crystal & space group & case & expt. & theory & remark & lattice contribution to the c-axis thermal conductivity at room temperature [W/(m K)] \\
\hline
hexagonal ZnTe & #186 & -1.2% equibiaxial strain in (0001) & unstrained ZnTe (F-43m): thermal conductivity 18 W/(m K) (300 K) & GGA-PBEsol & doubtful & 17.79 \\
AlBN₂ & #160 & under uniaxial strain of +1% in the [0001] direction & - & GGA-PBEsol & doubtful & 39.06 \\
Sc₂GaN₃ & #164 & - & - & GGA-PBEsol & doubtful & 7.827 \\